Simulation summary

| crystal | functional | Debye temperature [K] | experiment |
|---|---|---|---|
| chalcopyrite CdGeAs2 | B3LYP | 266 | Debye temperature 241 K (calorimetric, specific heat) |